compound  space group  case  theory  result  observed
WIrGa  F-43m  -  r2SCAN+rVV10  magnetization M 0.00 Bohr magnetons per atom  -
LaScPt  I4/mmm  -  BEEF-vdW  volume per atom 25.3 Å³ per atom  -
Ga2NP  P-4m2  -  PET-OMAD-S (machine-learned potential)  bulk modulus B 114 GPa  -
Sr2Bi5O8Cl3  P4mm  -  r2SCAN+rVV10  magnetization M 0.00 Bohr magnetons per atom  -
HoVO4  I41/amd  -  DFT (r2SCAN)  theoretical density 5.92 g/cm^3; energy relative to competing phases -195 meV per atom  -
NaLi2As  Fm-3m  -  HSE06@PBE  calculated direct band gap 2.402 eV  -
Nb2CAs MAX phase  P6_3/mmc  -  r2SCAN+rVV10  theoretical density 7.93 g/cm^3; energy of cohesion 6.86 eV per atom; D(E_F) 0.33 per eV per atom  density = 8.05 g/cm³
V3Sn  Pm-3n  cell parameters taken from Nb3Sn  DFT (PBE)  N(E) within ~0.2 eV of E_F 1.686 states/eV per atom  -
LiTl2AlCl6  Fm-3m  -  r2SCAN+rVV10  ΔH_f -1.68 eV per atom  -
WCrMnAl  F-43m  -  DFT (PBE)  largest atomic magnetic moment 1.24 μB; μ_0M 0.44 T; abs(P(E_F)) 94 %; energy by which FM order is favored over the best competing order 48 meV per magnetic atom  -
(11-20) BaHfO2 surface  R3m  d_slab = 7.3 Å  DFT (PBEsol)  specific surface energy 0.16 J/m2  -
YHI  R-3m  -  r2SCAN with spin-orbit coupling  r2SCAN+SOC band gap 0.00 eV; topological E_g (r2SCAN) 0.00 eV  -
δ-AuSn  P6_3/mmc  biaxially strained by +1% in the (11-20) plane  DFT (PBEsol)  volume per atom 22.7 Å³ per atom  unstrained AuSn (P63/mmc): volume = 22.35 Å³/atom (diffraction)
UO2Cl  Pmma  -  r2SCAN+rVV10  ΔH_f -3.09 eV per atom  UO2Cl (phase not stated): formation enthalpy = -1171.1 kJ/mol (298.15 K)
YTe5  Cmcm  -  r2SCAN+rVV10  theoretical density 6.38 g/cm^3; energy relative to competing phases 56 meV per atom; energy of cohesion 3.48 eV per atom; D(E_F) 0.39 per eV per atom  -
CoRh3  Pm-3m  -  DFT (r2SCAN)  theoretical density 11.49 g/cm^3; energy of cohesion 5.24 eV per atom; D(E_F) 0.98 per eV per atom  -
GaSb  -  -  DFT (PBE)  volume per atom 30.3 Å³ per atom  -
CuScCl4  Cmcm  -  DFT (r2SCAN)  calculated band gap E_g 1.35 eV  -
Na3CaCoFe3O8  P1  -  DFT (r2SCAN)  ΔH_f -1.85 eV per atom  -
TlYS2  R-3m  -  r2SCAN+rVV10  highest hole effective mass in any crystal direction 0.60 m₀; vertical energy spacing from the valence band edge to the next band below 1.15 eV; closest approach in energy of the next band to the lowest conduction band in the vicinity of the CBM 0.11 eV; minimum splitting between the top two valence bands near the VBM 1.06 eV  -
AlAs  -  under an applied pressure of 0.5 GPa  PET-OMat-S (machine-learned potential)  lattice thermal conductivity (κ_xx + κ_yy + κ_zz)/3 at room temperature 74.08 W/m-K; direction-averaged lattice contribution to the thermal conductivity at room temperature with every element isotopically pure 74.08 W/m-K  AlAs (F-43m) at ambient pressure: thermal conductivity = 84 W/(m K) (bulk, approximate value)
L12 Ni3Ge  Pm-3m  under an applied pressure of 8 GPa  SevenNet-0 (machine-learned potential)  volume per atom 10.9 Å³ per atom  -
CoCuAl2  Fm-3m  -  EAM (force field)  volume per atom 13.3 Å³ per atom  -
LaPd2Si2  I4/mmm  -  DFT (r2SCAN)  theoretical density 7.41 g/cm^3; energy of cohesion 5.25 eV per atom; D(E_F) 0.46 per eV per atom  -